Calculated properties

With GGA-PBEsol, we obtain for Ni substituting for Au in CaAu2Al (space group P63/mmc) (6.25% Ni) a mean density of states in a window of roughly ±0.4 eV centred on EF of 0.424 states/eV per atom.

Calculations on Mo4Ir5Zn (space group P4/mmm) with r²SCAN (remark: metallic, and in good metals electrons carry most of the heat) yield a B/G of 1.81, a longitudinal wave velocity of 5.70 km s⁻¹, a transverse elastic wave velocity vt of 3.22 km s⁻¹, an average speed of sound of 3.58 km s⁻¹, a Debye temperature of 436 K and a κph,min of 1.1 W m-1 K-1.

With MACE-MPA-0 (machine-learned potential), we obtain for Heusler ZrPd2Al (space group Fm-3m) (+1% biaxial strain in the (001) plane) a mean atomic volume of 17.0 Å³/atom.

With HSE06, we obtain for ordered Ga0.4Al0.6N (space group R3m) a calculated Eg of 4.20 eV. Experiment gives Ga0.4Al0.6N (alloy, P63mc) a band gap of 5.0 eV (film, 10 K, band-edge photoluminescence peak).